Compound, Symmetry, Case, Theory, Remark, Result, measured
La3Ni2Ga3, C2/m, -, r2SCAN, -, plasma frequency 2.21 eV; rms Fermi velocity 2.49 ×10⁵ m/s; resistivity times mean free path 27.9 ×10⁻¹⁶ Ω m²; lowest plasma frequency 2.01 eV; highest plasma frequency 2.33 eV; resistivity times mean free path along best axis 26.1 ×10⁻¹⁶ Ω m², -
CsCeBr4, Cmcm, -, r²SCAN+U, -, energy above hull 55 meV/atom; density 3.67 g/cm³, -
tetragonal Cu2InAlSe4, No. 82, -, r2SCAN, -, energy above hull 4 meV/atom; cohesive energy 3.64 eV/atom; density 5.27 g/cm³, -
NaBiHf2O6, R3, -, SevenNet-0 (machine-learned potential), -, lowest optical phonon at the zone centre (negative if imaginary) 101.0 cm⁻¹, -
a-Ga0.25Ge0.28Te0.14Se0.33, -, -, r²SCAN+rVV10, a learned potential made the glass, density 5.041 g/cm³; Young's modulus 40.124 GPa; mean coordination 3.267; mean bond length 2.523 Å; formation energy -0.260 eV/atom, -
rhombohedral Y2MnSnO6, No. 146, -, r²SCAN+U, -, "rms displacement at 298 K (O, c) 0.087 Å; rms displacement at 298 K (O, perpendicular to c) 0.078 Å", -
trigonal KTlRuBr6, No. 163, -, r²SCAN+rVV10, -, energy above hull 71 meV/atom; cohesive energy 2.93 eV/atom; density 4.75 g/cm³; formation energy with spin-orbit coupling -0.818 eV/atom, -
orthorhombic Sc2SnS4, No. 62, -, r2SCAN, -, volume 21.6 Å³/atom, -
HfZr3Fe8, R3m, -, r2SCAN, -, nearest neighbours (Fe–Fe) 2.49 Å; nearest neighbours (Zr–Fe) 2.92 Å; nearest neighbours (Hf–Fe) 2.93 Å, -
monoclinic Mn2AlO2F3, No. 8, -, r²SCAN+U, -, largest atomic moment 4.22 μB; magnetisation 0.00 T; lead of parallel spins over the best other order -24 meV per magnetic atom, -
rhombohedral La2FeZnO6, No. 148, external pressure of 15 GPa, r2SCAN, doubtful; without LO-TO splitting, top optical phonon 729 cm-1, -
tetragonal SrSc2In3, No. 123, -, PBEsol, -, lowest optical phonon at the zone centre (negative if imaginary) 69.65 cm⁻¹, -
orthorhombic Mg3MnO4, No. 65, -, HSE06, -, calculated band gap 3.88 eV, -
monoclinic Pd6Pt, No. 12, -, r²SCAN+rVV10, -, volume 14.7 Å³/atom, -
rhombohedral Pt2MoO4, No. 166, -, r2SCAN, -, calculated band gap 0.00 eV, -
orthorhombic CaYSi4, No. 71, -, r2SCAN, -, states at the Fermi level per eV per atom of its element (Ca 3d) 0.28; states at the Fermi level per eV per atom of its element (Y 4d) 0.54; states at the Fermi level per eV per atom of its element (Si 3p) 0.27, -
LaSb2O4I, P4/mmm, -, MACE-MPA-0 (machine-learned potential), -, lowest optical phonon at the zone centre (negative if imaginary) 10.06 cm⁻¹, -
orthorhombic TiTa2V2B6, No. 65, -, r2SCAN, -, reflectance (450 nm) 47 %; reflectance (550 nm) 49 %; reflectance (633 nm) 53 %; reflectance (650 nm) 54 %, -
rhombohedral NdZnPO, No. 166, hole transport, HSE06, -, Seebeck coefficient at 900 K (doping 1e+18 per cm³) 636 μV/K; Seebeck coefficient at 900 K (doping 1e+19 per cm³) 438 μV/K; Seebeck coefficient at 900 K (doping 1e+20 per cm³) 241 μV/K; Seebeck coefficient at 900 K (doping 1e+21 per cm³) 63 μV/K, -
Cs6Br5Cl, C2/m, -, r²SCAN+rVV10, -, electron density of states mass 0.39 m_e; effective density of conduction states at 300 K 6e+18 per cm³; distance to the next conduction band 1.15 eV; hole mass 4.8 m_e; hole density of states mass 16 m_e; effective density of valence states at 300 K 1.6e+21 per cm³, -
"Pmn2_1 AgCu2PS4(010) on top of I-42d CuAlS2(101), lattice match 2", -, -, r²SCAN+rVV10, -, work of separation 0.311 J/m²; shortest distance across 2.22 Å; interface dipole -0.317 eV, -
orthorhombic CuC5O2N2H3Br, No. 26, -, r²SCAN+rVV10, -, volume 12.0 Å³/atom, "volume = 12.54 Å³/atom (293 K, diffraction)"
monoclinic K2TlLaF8, No. 10, -, r2SCAN, -, electron mass (along a) 0.78 m_e; electron mass (along b) 1.6 m_e; electron mass (along c) 1.7 m_e, -
orthorhombic TiMnCo, No. 74, -, r2SCAN, -, elastic constant (C44) 102 GPa; elastic constant (C55) 106 GPa; elastic constant (C66) 75.2 GPa, -
K3NaCl4, Cmmm, -, r2SCAN, -, lowest optical phonon at the zone centre (negative if imaginary) 62.76 cm⁻¹; mean electronic relative permittivity 2.290; long-wavelength refractive index (mean over directions) 1.513, -
K2SO3, P-3m1, -, r2SCAN, -, vibrational free energy (50 K) 60 meV/atom; vibrational free energy (100 K) 56 meV/atom; vibrational free energy (200 K) 38 meV/atom; vibrational free energy (298 K) 12 meV/atom; vibrational free energy (600 K) -105 meV/atom; vibrational free energy (1000 K) -315 meV/atom, -
Mn2Co2NiIrAl2, P-4m2, -, r2SCAN, -, states at the Fermi level 0.28 per eV per atom, -
CdSn2IBr5, Cm, -, rVV10, -, mean distance from I to its 3 nearest neighbours 3.062 Å; mean distance from Br to its 3 nearest neighbours 2.995 Å, -
Sc2Pt2Ga, -, "(100) surface slab, about 8 Å thick, orientation given in the ordered crystal's axes, with indium in place of the outermost gallium", HSE06, -, work function 4.34 eV, -
rhombohedral Mg4Zn3Ga, No. 166, -, r2SCAN, -, states at the Fermi level 0.32 per eV per atom, -
hexagonal CaRh6P4, No. 187, -, r2SCAN, -, states at the Fermi level 0.47 per eV per atom, -
SnV3S6, P6322, -, r2SCAN, -, "sizes of spin moments (with spin-orbit coupling, V) 0.75 μB", -